Calculated properties

formula	symmetry	case	lab value	theory	remark	result
CrNiLiO4	Imma, orthorhombic	-	-	r2SCAN+U	-	magnetic moment 0.43 μ_B/atom
Mo3Li2S4	R-3, rhombohedral	temperature: 600, bands: hse06, doping: 21	-	Boltzmann transport at a constant relaxation time (r2SCAN's bands fitted to HSE06's, with spin-orbit coupling)	-	Seebeck coefficient at 600 K and an electron concentration of 10²¹ cm⁻³ in the constant relaxation time approximation -156 μV K⁻¹; conductivity effective mass m*c at 600 K for an electron concentration of 10²¹ cm⁻³ 3.02 m_e; Nv*K* at 600 K for an electron density of 10²¹ cm⁻³ 1.1; n-type PF_max (600 K, τ = 10 fs) 24.2 μW/(cm K²); maximum n-type power factor along the best axis at 600 K (τ = 10 fs) 28.2 μW/(cm K²); ratio of the maximum n-type power factor along the best axis to the worst-axis power factor at the same carrier concentration and 600 K 1.7
hollandite-type MnO2	-	-	MnO2 (P42/mnm): ordered moment = 2.34 μB (for Mn)	r2SCAN+U	-	largest site-resolved magnetic moment 2.59 μB; magnetization 0.00 T; energy change from FM to the most stable non-FM ordering -21 meV per magnetic atom
Ba4CuGaSi2	Amm2	(001) surface	-	r2SCAN+rVV10	-	surface energy γ 0.38 J/m²
Sn2Tl2S5	C2/c, monoclinic	-	density = 5.73 g/cm³ (monoclinic, calculated from lattice parameters, X-ray)	DFT (PBE)	-	density 4.84 g/cm^3; decomposition energy (negative if stable) 46 meV/atom; energy of cohesion 3.20 eV atom⁻¹
PtLuI	R-3m, rhombohedral	-	-	HSE06 hybrid DFT	-	calculated lowest direct bandgap 1.02 eV
CuZrGeAs	P4/nmm, tetragonal	-	-	PBEsol with the coupling to phonons	-	linear specific heat coefficient 1.42 mJ/(mol K²)
Fe3Ti2Si	P63/mmc, hexagonal	double counting: fixed, kelvin: 600	-	PBEsol+DMFT at 600 K with a fixed double counting	-	DMFT magnetic-ion character of the band-edge states (lesser of the two edge values, 0 if there is no gap or a broad band defines it) 0.0 %
SrBe2(PO4)2	P-3	gap: HSE06	-	the Bethe-Salpeter equation (on r2SCAN's bands)	-	S1 exciton binding energy (BSE) 1.160 eV; energy offset ΔE of the lowest optically bright exciton from the lowest singlet state 0.000 meV; total oscillator strength per unit volume of the lowest-energy bright exciton 0.20 per nm³; lowest bright exciton oscillator strength for optimally polarised light 0.3 per nm³; singlet–triplet exchange splitting of the lowest exciton 169.9 meV
rock-salt SrS	-	(001) biaxial strain, ε = +1.5%	unstrained SrS (Fm-3m): density = 3.643 g/cm³	DFT (PBEsol)	-	density 3.646 g/cm^3; average nearest-neighbor distance ⟨dNN⟩ 2.971 Å; minimum first-shell distance around Sr 2.971 Å; longest Sr bond length in the first coordination shell 3.029 Å; εzz (z normal to the (001) plane) -0.443 %
Cs4UO5	I4/m	-	-	HSE06 hybrid DFT	-	calculated lowest direct bandgap 3.48 eV
ordered Mg0.75Zn0.25O	Pm-3m, cubic	(001) biaxial strain, ε = -2%	-	PBEsol+D3(BJ)	-	mean atomic volume 9.1 Å^3/atom
CdTi	P4/nmm, tetragonal	-	-	PBEsol+DMFT at 600 K, paramagnetic	-	mass enhancement m*/m from DFT+DMFT 1.2; γ_DMFT per f.u. 3.6 mJ/(mol K²); largest unscreened (instantaneous) local moment along one axis within DMFT 1.70 μB; largest dynamically screened local magnetic moment along a single axis in the paramagnetic phase (DMFT) 0.2 μB
Mn6Th4Ge4C3	Pmmm, orthorhombic	-	-	r2SCAN meta-GGA	-	calculated electronic band gap 0.00 eV
Nb2MoZrN4	P-6m2, hexagonal	-	-	DFT (PBEsol)	-	N(E) within ~0.2 eV of EF 0.382 states/eV per atom; Hill shear modulus 168.9 GPa; Young's modulus (Voigt–Reuss–Hill average) 431.6 GPa; elastic tensor component C11 572.4 GPa; elastic tensor component C12 201.9 GPa; elastic tensor component C13 188.0 GPa
Cu2Ba2I	P-6m2, hexagonal	-	-	DFT (PBEsol)	-	intrinsic resistivity at 300 K 56.1 uOhm cm
BiYO2Se	I4mm, tetragonal	-	-	r2SCAN meta-GGA	-	enthalpy of formation -2.22 eV atom⁻¹
ordered Cs0.5K0.5F	Fd-3m, cubic	-	-	HSE06 hybrid DFT	-	magnetic moment 0.00 μ_B/atom
AlYC	Cmcm, orthorhombic	-	-	phonons alone in r2SCAN, at 300 K	-	electron mean free path at 300 K 20.1 nm
PHCl2	P-1, triclinic	-	-	r2SCAN+D4	-	mean atomic volume 22.7 Å^3/atom
ordered Sn0.5Si0.5O2	I41md, tetragonal	-	-	PET-OMAD-S (machine-learned potential)	doubtful: the cell and its end members may not have kept one structure	enthalpy of mixing ΔH_mix from the P42/mnm end members SnO2 and SiO2 125 meV/atom
fluorite-type CoSi2	-	-	-	r2SCAN meta-GGA	-	N(E) within ~0.2 eV of EF 0.321 states/eV per atom; average band velocity magnitude at EF 7.895 10⁵ m/s
Na2PbO2	I4/mmm	-	-	SevenNet-l3i5 (machine-learned potential)	without LO-TO splitting	ω_max(Γ) 438 cm⁻¹
Li2SiP2	P-4m2, tetragonal	-	-	r2SCAN meta-GGA	-	density 2.18 g/cm^3; energy of cohesion 3.40 eV atom⁻¹; density of states at the Fermi level 0.15 per eV per atom